formula, symmetry, lab value, method, remark, formation energy [eV per atom]
RuRh2Pt, I-4m2, -, WC, -, 0.00
C10H12S4, P-1, -, r2SCAN+rVV10, -, 0.00
Tl2MnSnTe4, I-42m, -, PBEsol, -, -0.16
Li2GeSSe2, Imm2, -, r2SCAN, -, -0.91
Mg3Zr2TiPd6, Immm, -, PBEsol, -, -0.66
caesium orthovanadate, Pnma, -, r2SCAN, -, -2.35
CdZr2O2, I4/mmm, -, r2SCAN, -, -2.18
Nb2S3, P-31m, -, r2SCAN, -, -1.28
Ti3Ir2NiIn2Al, Amm2, -, r2SCAN+rVV10, -, -0.67
SrMgLi2Ga2, P-3m1, -, PET-OMat-S (machine-learned potential), -, -0.27
ottemannite ditin trisulfide, Pnma, formation enthalpy = -263.59 kJ/mol (298 K), "r2SCAN, corrected for spin-orbit coupling", -, -0.48
ZrZn, Pm-3m, -, r2SCAN, -, -0.32
famatinite (Cu3SbS4), -, "formation enthalpy = -248 kJ/mol (powder, 298 K, EMF)", LDA, -, -0.30
SrRh2Sn2, I4/mmm, -, PBEsol, -, -0.62
V13Cr3, Amm2, -, r2SCAN, -, 0.01
Pb2SiGe2C, P3m1, -, HSE06, -, 0.69
AuO, C2/m, -, r2SCAN, -, -0.07
Ca2Pd4InSi3, P-4m2, -, r2SCAN, -, -0.73
Bi4FeAl7O18, P2, -, r2SCAN+U, -, -2.60
Pd2Si, P-62m, "formation enthalpy = -240 kJ/mol, or -0.828 eV/atom (298 K)", AM05, doubtful: it includes the strain energy of another functional's geometry, -0.78
PdSn2, I4_1/acd, "formation enthalpy = -150 kJ/mol (at 300 K, by direct drop calorimetry)", r2SCAN, -, -0.33
CsKMgCl4, P2_1/m, -, r2SCAN+rVV10, -, -2.28
Cs4Co3F10, Cmce, -, HSE06, -, -2.69
Li4SrIn8, I4/mmm, -, r2SCAN, -, -0.36